DFT results

Crystal; Symmetry; Case; Method; Remark; Result; experimental value
Ca3GeS4; Pmm2; -; r²SCAN; -; "first-order pressure coefficient of the electronic gap -42.0 meV/GPa; theoretical band gap volume deformation potential 2.44 eV; theoretical slope of the minimum direct gap vs. ln(V/V_0) 2.40 eV; hydrostatic bulk modulus 58.1 GPa"; -
Mg3Te2Se; Cc; interstitial Cl; r2SCAN+rVV10; with the framework broken; binding energy E_b of one inserted Cl atom 0.15 eV; -
Ca2HfO4; Pbca; -; r²SCAN; -; "square root of the per-axis mean-square displacement (MSD) of Ca at 298 K 0.083 angstrom; square root of the per-axis mean-square displacement (MSD) of Hf at 298 K 0.061 angstrom; square root of the per-axis mean-square displacement (MSD) of O at 298 K 0.086 angstrom"; -
Zr6MoIn5; P2/m; -; r²SCAN; -; resistivity × MFP, worst axis 25.9 ×10⁻¹⁶ Ω m²; -
MgTiPt2Bi2; I-42d; -; r²SCAN; -; Fermi-level density of states 0.034 per eV per atom; -
PrTiGe; P4/nmm; +2.4% biaxial strain in the (100) plane, other dimensions held; r²SCAN; -; largest atomic spin magnetic moment 2.172 Bohr magnetons; -
Pa-3 ZnSe2(100) on Amm2 BaTiO3(100); -; -; r2SCAN+rVV10 with HSE06 band edges; -; "valence band lineup (ZnSe2 measured from BaTiO3) 1.88 eV; conduction band lineup (ZnSe2 measured from BaTiO3) 0.0171 eV"; -
Ba2Ru3O10; C2/m; -; r2SCAN shifted to the HSE06 gap; -; "theoretical absorption threshold measured from the band-gap energy 0.07 eV; photon energy at which the direct absorption coefficient reaches 10 μm⁻¹ 1.95 eV; absorption coefficient at 589 nm from direct transitions 27 per μm; ideal solar cell efficiency η (thickness L = 0.5 μm, direct absorption) 30.7 %"; -
Sc4Mg3Co2; P2/m; -; r²SCAN; -; "modulus of rigidity 27.9 GPa; elastic modulus 71.5 GPa; Poisson's ratio (μ) 0.28; ρ 3.34 g/cm^3; hydrostatic bulk modulus 54.4 GPa; universal elastic anisotropy index 0.96"; -
Cs2Li2GeO4(100) surface; P-1; -; r²SCAN; -; surface energy γ 0.34 J/m2; -
B2S2O9; C2; T = 600 K; r2SCAN+rVV10; -; "frequency below which phonons contribute 50% of κ_L 127 cm^-1; frequency below which phonons contribute 90% of κ_L 490 cm^-1"; -
Na32Mn7O28(CO4); P1; -; r2SCAN+U; -; "ρ 2.91 g/cm^3; E_hull (compound itself excluded from the hull) 40 meV/atom"; -
Tl2NiFeF6; I4/mmm; -; r2SCAN+U; -; "magnetic Curie temperature 127 K; mean-field critical temperature 178 K; Weiss temperature θ_W -154 K; bandwidth of spin-wave excitations 46 meV; spin-wave stiffness constant D 251 meV Å²; exchange stiffness 1.4 pJ/m"; -
La6As3P; Cm; -; HSE06; -; theoretical band-gap energy 0.00 eV; -
WAlN2(11-20) surface; P3m1; 7.5 Å thick; r²SCAN; -; "avg. NN distance r_NN 1.880 angstrom; distance between the top and bottom atomic planes of the slab 6.331 angstrom; minimum nearest-neighbour distance 1.776 angstrom"; -
CaBiO(PO4); P-1; at 600 K; r²SCAN; -; "50% quantile of the κ_L-weighted phonon frequency distribution for a 100 nm grain size 48 cm^-1; 90% quantile of the κ_L-weighted phonon frequency distribution for a 100 nm grain size 327 cm^-1"; -
RbZn2AlS4; I-42m; -; optB88-vdW; -; theoretical lowest direct bandgap 1.283 eV; -
InAl5P4As2; P3m1; -; rMS-RPBEl; -; E_form -0.53 eV per atom; -
Ca2SnSe3; P-3m1; (0001) surface, ending in half a plane of Sn over Se; r2SCAN+rVV10; -; outward displacement of the outermost Sn atoms relative to the slab centre -0.41 angstrom; -
Ba5Si2Te; I4/mcm; -; r²SCAN; -; "modulus of rigidity 13.3 GPa; elastic modulus 33.9 GPa; Poisson's ratio (μ) 0.27; ρ 4.66 g/cm^3; hydrostatic bulk modulus 24.0 GPa; universal elastic anisotropy index 0.75"; -
beta-PbO; -; -; HSE06; -; "theoretical minimum vertical gap between the valence and conduction bands 3.26 eV; theoretical SOC-corrected band gap 2.85 eV; theoretical lowest direct energy gap with spin–orbit effects 3.17 eV"; "band gap 2.7 eV (orthorhombic, indirect); PbO (P4/nmm): smallest direct gap 2.84 eV (300 K, optical absorption)"
C13H11CuNO4; Cc; -; HSE06; -; theoretical minimum vertical gap between the valence and conduction bands 3.11 eV; -
Ag2GeSSe2; Imm2; -; PET-MAD-S 1.6 (machine-learned potential); -; cell volume per atom 24.3 Å³ per atom; -
BaSr2CaPd; P4/mmm; -; r²SCAN; -; "wavelength of the reflectance dip 400 nm; reflectivity at the dip 37 %"; -